Calculated properties

| Compound | Symmetry | System | experimental value | Functional | Remark | Result |
|---|---|---|---|---|---|---|
| Pt(100) contact to ErNiSb(100) | - | - | - | r²SCAN+rVV10 with HSE06 band edges | this method failed a lab check: a barrier's change between two metals on one substrate; 4f levels left out | Schottky barrier Φn 0.21 eV; Schottky barrier Φp 0.19 eV |
| LaHfCo10 | Pmmm | - | - | r²SCAN | - | shortest Co–Co distance 2.35 angstrom; minimum Hf–Co interatomic distance 2.61 angstrom; minimum La–Co interatomic distance 2.95 angstrom |
| NbW4VC6 | P-6m2 | - | - | GGA-PBEsol | - | lowest optical-branch frequency at the BZ center (negative for an imaginary mode) 66.71 1/cm; ρph(300 K) in the ab plane 22.49 μΩ cm; electron mean free path at 300 K 5.432 nm |
| Th5GeSb4 | I4/m | - | - | r²SCAN+rVV10 | - | absorption cross section per particle volume (C_abs/V) for a small sphere immersed in water, 400 to 700 nm 9.7 μm²/μm³; absorption cross section per particle volume (C_abs/V) for a small sphere immersed in water, 700 to 1350 nm 13 μm²/μm³ |
| Cs2WF7 | Pnma | - | - | r²SCAN+U | - | E_f -3.02 eV per atom |
| ZnVO3 | Cmcm | - | - | GGA-PBEsol | - | E_f -2.01 eV per atom |
| Cs2HgPdCl6 | I4/mmm | - | - | r²SCAN+rVV10 | - | heat capacity per unit mass at constant volume and 298 K 0.303 J/(g K) |
| CrPt3 | P63/mmc | spins up-down-up-down | CrPt3 (Pm-3m): ordered moment = 2.88 μB (for Cr, polarized neutron diffraction) | GGA-PBEsol | - | maximum local spin moment 2.458 μB; average DOS within approximately ±0.4 eV of the Fermi level 1.289 states/eV per atom |
| Na2MgSi5O12 clinopyroxene | - | - | - | r²SCAN | - | energy above hull (E_hull) 13 meV atom⁻¹; cohesive energy Ec 5.95 eV per atom; ρ_calc 3.29 g/cm³ |
| AgAuTe2S2 | P2/c | - | - | r²SCAN+rVV10 | - | DOS(EF) (with SOC) 0.03 per eV per atom |
| vacancy-ordered double perovskite Cs2TeCl6 | - | - | - | mBJ | - | mh* (harmonic average over directions) 3.175 m₀ |
| NaCl-type TmP | - | electrons | - | HSE | - | 900 K Seebeck coefficient when doped to 1e+18 carriers per cubic centimeter -15 μV K⁻¹; 900 K Seebeck coefficient when doped to 1e+19 carriers per cubic centimeter -15 μV K⁻¹; 900 K Seebeck coefficient when doped to 1e+20 carriers per cubic centimeter -20 μV K⁻¹; 900 K Seebeck coefficient when doped to 1e+21 carriers per cubic centimeter -42 μV K⁻¹ |
| Sc4Ru2GaSn | R-3m | - | - | r²SCAN | - | ρλ product along the least favorable axis 16.7 ×10⁻¹⁶ Ω m² |
| Ta4FeP | P4/mcc | (001) surface, ending in half a plane of FeP over 4 Ta | - | r²SCAN | - | average surface stress (fxx + fyy)/2 (positive in tension) 3.1 N/m |
| MoCr4 | I4/m | - | - | r²SCAN | metallic, and in good metals electrons carry most of the heat | Pugh's ductility index (B/G) 1.09; vl 6.06 km s⁻¹; shear-wave speed cs 3.89 km s⁻¹; Debye velocity 4.27 km s⁻¹; characteristic Debye temperature Θ 535 K; amorphous limit of the lattice thermal conductivity 1.4 W/(m K) |
| Ru2Zn6Ge | C2/m | - | - | r²SCAN | - | average Bader volume of Ru 17.2 Å³; average Bader volume of Zn 12.8 Å³; average Bader volume of Ge 13.4 Å³ |
| BiInWO6 | P-31c | - | - | r²SCAN | - | calculated E_gap 1.77 eV |
| Sr6BiFe(BO3)6 | R-3 | - | - | r²SCAN+U | - | √⟨u_c²⟩ of B at 298 K 0.078 angstrom; √⟨u_⊥c²⟩ of B at 298 K 0.082 angstrom; √⟨u_c²⟩ of O at 298 K 0.093 angstrom; √⟨u_⊥c²⟩ of O at 298 K 0.102 angstrom |
| (010) Fe7Al12 surface | P-1 | Al termination above Fe, Al, Al and FeAl and, on the other side, Al termination above Fe | - | r²SCAN | - | averaged surface energy E_surf 1.74 J m⁻²; directionally averaged mean tensile surface stress f 1.5 N/m |
| empressite (AgTe) | - | on the r2SCAN+rVV10 structure | band gap = 0.73 eV (orthorhombic) | B3LYP | - | calculated minimum vertical gap between the valence and conduction bands 1.21 eV |
| K2CuF4 | Cmce | - | - | r²SCAN | - | average phonon frequency of the K atoms 128 1/cm; average phonon frequency of the Cu atoms 223 1/cm; average phonon frequency of the F atoms 242 1/cm |
| Pb4GeSe5 | I4 | - | - | r²SCAN | - | mh* (harmonic average over directions) 0.233 m₀ |
| MAX-phase Ti2GaC | - | +3% biaxial strain in the (11-20) plane | - | LAK | - | average DOS within approximately ±0.2 eV of the Fermi level 0.319 states/eV per atom |
| LiCm2HO3 | Immm | - | - | r²SCAN shifted to the HSE06 gap | - | refractive index na at 589 nm 2.31; refractive index for 589 nm light polarised parallel to the b-axis 2.27; refractive index along the c axis at 589 nm 2.38 |
| Fm-3m CdF2(110) on P63mc AlN(11-20) | - | - | - | r²SCAN+rVV10 | - | W_sep 2.09 J m⁻²; closest atomic contact across the interface 1.74 angstrom; dipole potential step across the interface -0.0216 eV |
| TaAl5 | P4/nmm | (001) surface | - | r²SCAN+rVV10 | - | vacuum work function 4.49 eV |
| (10-11) MgZn2-type HfAl2 surface | - | 2 Al termination above Al | - | r²SCAN | - | vacuum work function 4.41 eV |
| Hg2TeO3 | Pma2 | electrons | - | r²SCAN + spin-orbit coupling | - | max. power factor/τ (Seebeck magnitude ≥ 100 μV/K, T = 300 K) 3.6 ×10¹⁰ W/(m K² s) |
| Sc6As5Te | C2/m | - | - | r²SCAN | - | Sc 3d orbital occupancy per atom 1.8; As 4s orbital occupancy per atom 1.6; arsenic 4s band centre (filled states only, Fermi level at zero) -11.17 eV; As 4p orbital occupancy per atom 4.1; arsenic 4p band centre (filled states only, Fermi level at zero) -3.08 eV; Te 5s orbital occupancy per atom 1.7 |
| Sc3Ni2 | P-3m1 | - | - | r²SCAN | - | intensity reflection coefficient at 450 nm 39 %; intensity reflection coefficient at 550 nm 45 %; intensity reflection coefficient at 633 nm 46 %; intensity reflection coefficient at 650 nm 46 % |
| CoAg2SnSe4 | I-4 | - | - | DFT-LDA | not the ground state | magnetization M 0.32 μB per atom |
| film of monoclinic Al2O3(100) on LaSF(001) | - | - | - | r²SCAN+rVV10 | - | W_sep 0.34 J m⁻²; closest atomic contact across the interface 2.82 angstrom; dipole potential step across the interface 0.12 eV |